Simulation summary

Task: estimate the HSE06+D3 result for CO2 [P42/mnm] (remark: doubtful: two programs disagree under rVV10).
Answer: lattice constant a 4.346 Å

Q: What does r²SCAN+rVV10 give for C2H12BI3N2 [P2_1/m]?
A: The electrons per atom (filled shells, C 2p) is 3.1, the band centre from the valence band top (filled shells, C 2p) is -5.21 eV, the electrons per atom (filled shells, H 1s) is 0.6, the band centre from the valence band top (filled shells, H 1s) is -4.96 eV, the electrons per atom (filled shells, B 2p) is 2.1 and the band centre from the valence band top (filled shells, B 2p) is -3.15 eV.

Task: estimate the r²SCAN+rVV10 result for Fm-3m ScSe(100) on Pmmn Cu3Sn(001).
Answer: work of separation 1.26 J/m², shortest distance across 2.69 Å and contact potential -1.69 eV

Task: estimate the vdW-DF-cx result for alpha-MnMoO4.
Answer: volume 13.9 Å³/atom
In experiments on it, the volume is 14.23 Å³/atom (diffraction).

Q: What does DFT (r2SCAN) give for CeCuAsH [P-3m1]?
A: The absorption of a small sphere in water (400 to 700 nm) is 12 μm²/μm³ and the absorption of a small sphere in water (700 to 1350 nm) is 2.6 μm²/μm³.

Q: What does DFT (r2SCAN) give for MnCu3Au12 [P4/mmm]?
A: The mean Bader charge (Mn) is 1.09 e, the mean Bader charge (Cu) is 0.42 e and the mean Bader charge (Au) is -0.19 e.

Q: What does r²SCAN with HSE06 band edges give for a Ni dopant on a Ta site in KNaSmTaO5 [P4/nmm] (remark: further charges may be stable)?
A: The zero phonon line (hole capture at charge -2) is 2.72 eV, the relaxation energy (hole capture at charge -2) is 1.12 eV, the mean phonon energy (hole capture at charge -2) is 53 meV, the lower bound on the Huang Rhys factor (hole capture at charge -2) is 21.2, the classical barrier to nonradiative capture (hole capture at charge -2) is 0.58 eV and the emission peak if radiative (hole capture at charge -2) is 1.61 eV.

Q: What does hybrid DFT (HSE06) give for ordered PbGe0.5Sn0.5 [R-3m]?
A: The volume is 35.1 Å³/atom.

Task: estimate the HSE06 + SOC result for CB electrons in MoO3 [R3c].
Answer: Seebeck coefficient at 300 K (doping 1e+18 per cm³) -657 μV/K, Seebeck coefficient at 300 K (doping 1e+19 per cm³) -459 μV/K, Seebeck coefficient at 300 K (doping 1e+20 per cm³) -263 μV/K and Seebeck coefficient at 300 K (doping 1e+21 per cm³) -100 μV/K

Q: What does DFT (r2SCAN) give for TiNi5Ga2 [I4/mmm]?
A: The interband ε2 (3 eV) is 15 and the interband ε2 (5 eV) is 9.9.

Task: estimate the r²SCAN+rVV10 shifted to the HSE06 gap result for LiMnP2S6 [C2/c].
Answer: refractive index at long wavelengths 2.52, electronic permittivity 6.33, refractive index at 589 nm 2.93, birefringence at long wavelengths 0.396, birefringence at 589 nm 1.011 and onset of direct absorption at 1 per μm 1.23 eV

Q: What does M08-SO give for beta-WO3 [Pbcn]?
A: The theoretical smallest direct gap is 5.827 eV.
Experiment gives WO3 (P21/c) a smallest direct gap of 3.5 eV (direct optical gap, photoelectrochemical).

Task: estimate the DFT (r2SCAN) result for Y2Pd2Sn [Immm].
Answer: electrons per atom (filled shells, Sn 5p) 3.2 and band centre from the Fermi level (filled shells, Sn 5p) -2.76 eV

Task: estimate the hybrid DFT (HSE06) result for La4Si2O7Se3 [I4_1/amd].
Answer: theoretical band gap 3.33 eV

Q: What does r²SCAN+U give for Sr3Fe2O5 [Immm] (absolute temperature 300 K)?
A: The frequency below which heat is carried (50%) is 75 cm-1 and the frequency below which heat is carried (90%) is 220 cm-1.

Task: estimate the DFT (r2SCAN) result for Ag6Cu6Sb4SeS12 [I-43m].
Answer: states at Fermi level with spin-orbit coupling 0.50 per eV per atom